Calculated properties

CaIrAu [Imma] by PET-OMAD-S (machine-learned potential) -> Hill shear modulus 56.24 GPa, Young's modulus E in the Hill approximation 148.3 GPa, Poisson's ratio (Hill) 0.318, speed of sound (longitudinal, polycrystalline) 4.083 km s⁻¹, polycrystalline transverse sound velocity 2.108 km s⁻¹, θ_D^el 264.4 K
C16H22Br6F2N2Si [P-1] by SevenNet-l3i5+D3(BJ) (machine-learned potential) -> Hill shear modulus 3.29 GPa, Young's modulus E in the Hill approximation 8.95 GPa, Poisson's ratio (Hill) 0.359
CsLiMgS2 [C2/m] by MACE-MPA-0 (machine-learned potential) -> Hill shear modulus 16.01 GPa, Young's modulus E in the Hill approximation 39.05 GPa, Poisson's ratio (Hill) 0.220, speed of sound (longitudinal, polycrystalline) 3.930 km s⁻¹, polycrystalline transverse sound velocity 2.355 km s⁻¹, θ_D^el 260.9 K
HgCd2SSe2 [P3m1] by Stillinger-Weber (force field) -> Hill shear modulus 29.08 GPa, Young's modulus E in the Hill approximation 74.24 GPa, stiffness matrix element C11 97.26 GPa, stiffness matrix element C12 35.67 GPa, stiffness matrix element C13 32.95 GPa, stiffness matrix element C33 100.8 GPa
Pt2NiIrAl6 [P3m1] by MACE-MPA-0 (machine-learned potential) -> Hill shear modulus 73.60 GPa, Young's modulus E in the Hill approximation 190.6 GPa, stiffness matrix element C11 235.8 GPa, stiffness matrix element C12 99.42 GPa, stiffness matrix element C13 110.2 GPa, stiffness matrix element C33 288.6 GPa
Ag3Cu4 [I4/mmm] by PET-OMat-S (machine-learned potential) -> Hill shear modulus 27.22 GPa, Young's modulus E in the Hill approximation 75.48 GPa, stiffness matrix element C11 135.2 GPa, stiffness matrix element C12 89.16 GPa, stiffness matrix element C13 107.2 GPa, stiffness matrix element C33 119.9 GPa
Ta4Pt [I4/m] by PET-OMAD-S (machine-learned potential) -> Hill shear modulus 64.89 GPa, Young's modulus E in the Hill approximation 176.3 GPa, stiffness matrix element C11 289.2 GPa, stiffness matrix element C12 150.2 GPa, stiffness matrix element C13 186.0 GPa, stiffness matrix element C33 252.8 GPa
BeSiSb2 [Amm2] by PET-OMat-S (machine-learned potential) -> Hill shear modulus 33.14 GPa, Young's modulus E in the Hill approximation 83.08 GPa, Poisson's ratio (Hill) 0.253, speed of sound (longitudinal, polycrystalline) 4.649 km s⁻¹, polycrystalline transverse sound velocity 2.672 km s⁻¹, θ_D^el 301.8 K
Cd3Hg2Se3Te2 [Cm] by Stillinger-Weber (force field) -> Hill shear modulus 21.78 GPa, Young's modulus E in the Hill approximation 56.78 GPa, Γ-point frequency of the computational cell's topmost phonon branch 245.7 cm⁻¹, Poisson's ratio (Hill) 0.303, speed of sound (longitudinal, polycrystalline) 3.373 km s⁻¹, polycrystalline transverse sound velocity 1.792 km s⁻¹
TiCrPd4 [C2/m] by MACE-MPA-0 (machine-learned potential) (remark: not the ground state) -> Hill shear modulus 53.96 GPa, Young's modulus E in the Hill approximation 144.1 GPa, Poisson's ratio (Hill) 0.335, speed of sound (longitudinal, polycrystalline) 4.771 km s⁻¹, polycrystalline transverse sound velocity 2.376 km s⁻¹, θ_D^el 320.3 K
LiPdP [F-43m] by MACE-MPA-0 (machine-learned potential) -> Hill shear modulus 25.69 GPa, Young's modulus E in the Hill approximation 69.82 GPa, stiffness matrix element C11 117.5 GPa, stiffness matrix element C12 64.93 GPa, stiffness matrix element C44 25.31 GPa, Poisson's ratio (Hill) 0.359
Fe2PtNi4 [Imm2] by PET-OMat-S (machine-learned potential) -> Hill shear modulus 82.88 GPa, Young's modulus E in the Hill approximation 200.1 GPa, Poisson's ratio (Hill) 0.207, speed of sound (longitudinal, polycrystalline) 4.553 km s⁻¹, polycrystalline transverse sound velocity 2.767 km s⁻¹, θ_D^el 399.0 K
Mg2C [Fm-3m] by SevenNet-l3i5 (machine-learned potential) -> Hill shear modulus 81.13 GPa, Young's modulus E in the Hill approximation 193.6 GPa, stiffness matrix element C11 269.1 GPa, stiffness matrix element C12 23.27 GPa, stiffness matrix element C44 61.07 GPa, Poisson's ratio (Hill) 0.193
Sc2InGaO6 [R-3] by MACE-MPA-0+D3(BJ) (machine-learned potential) -> Hill shear modulus 66.71 GPa, Young's modulus E in the Hill approximation 172.5 GPa, stiffness matrix element C11 277.6 GPa, stiffness matrix element C12 123.2 GPa, stiffness matrix element C13 73.80 GPa, stiffness matrix element C33 191.4 GPa
In3GaN3Sb [R3m] by MACE-MPA-0 (machine-learned potential) -> Hill shear modulus 25.73 GPa, Young's modulus E in the Hill approximation 69.35 GPa, stiffness matrix element C11 106.6 GPa, stiffness matrix element C12 49.76 GPa, stiffness matrix element C13 60.85 GPa, stiffness matrix element C33 135.4 GPa
CuAgS4O10 [P-1] by rVV10 -> Hill shear modulus 5.17 GPa, Young's modulus E in the Hill approximation 14.16 GPa, Poisson's ratio (Hill) 0.370
Rb2AcLaSe4 [P2/m] by SevenNet-l3i5 (machine-learned potential) -> Hill shear modulus 15.40 GPa, Young's modulus E in the Hill approximation 38.98 GPa, Poisson's ratio (Hill) 0.266, speed of sound (longitudinal, polycrystalline) 3.132 km s⁻¹, polycrystalline transverse sound velocity 1.770 km s⁻¹, θ_D^el 177.5 K
HfTaGe [Ima2] by MACE-MPA-0 (machine-learned potential) -> Hill shear modulus 79.14 GPa, Young's modulus E in the Hill approximation 206.2 GPa, Poisson's ratio (Hill) 0.303, speed of sound (longitudinal, polycrystalline) 4.587 km s⁻¹, polycrystalline transverse sound velocity 2.440 km s⁻¹, θ_D^el 309.8 K
LaAlTeSe [P1], 2 + 2 superlattice by DFT-PBEsol -> Hill shear modulus 36.94 GPa, Young's modulus E in the Hill approximation 91.76 GPa, Poisson's ratio (Hill) 0.242, speed of sound (longitudinal, polycrystalline) 4.275 km s⁻¹, polycrystalline transverse sound velocity 2.494 km s⁻¹, θ_D^el 277.9 K
Hf2PdSi2 [Immm] by SevenNet-l3i5 (machine-learned potential) -> Hill shear modulus 65.32 GPa, Young's modulus E in the Hill approximation 173.1 GPa, Poisson's ratio (Hill) 0.325, speed of sound (longitudinal, polycrystalline) 4.946 km s⁻¹, polycrystalline transverse sound velocity 2.517 km s⁻¹, θ_D^el 328.3 K
double perovskite Ba2MoNiO6 [Fm-3m] by DFT-PBEsol (remark: not the ground state) -> Hill shear modulus 74.49 GPa, Young's modulus E in the Hill approximation 191.4 GPa, stiffness matrix element C11 226.9 GPa, stiffness matrix element C12 108.8 GPa, stiffness matrix element C44 87.01 GPa, highest spin magnetic moment among all atomic sites 1.559 μB; vs measured: ordered moment = 2.04 μB (for Ni, by neutron diffraction, on a powder)
BaPbI [R-3m] by r2SCAN+D3(BJ) -> Hill shear modulus 8.30 GPa, Young's modulus E in the Hill approximation 21.53 GPa, stiffness matrix element C11 36.03 GPa, stiffness matrix element C12 18.02 GPa, stiffness matrix element C13 11.55 GPa, stiffness matrix element C33 18.12 GPa
In4Ga4Se7Te [Pm] by rVV10 -> Hill shear modulus 13.72 GPa, Young's modulus E in the Hill approximation 35.40 GPa, Poisson's ratio (Hill) 0.290
Y3PdZn3Ge2 [P-62m] by PET-OMat-S (machine-learned potential) -> Hill shear modulus 42.69 GPa, Young's modulus E in the Hill approximation 108.5 GPa, stiffness matrix element C11 121.1 GPa, stiffness matrix element C12 35.02 GPa, stiffness matrix element C13 71.44 GPa, stiffness matrix element C33 127.7 GPa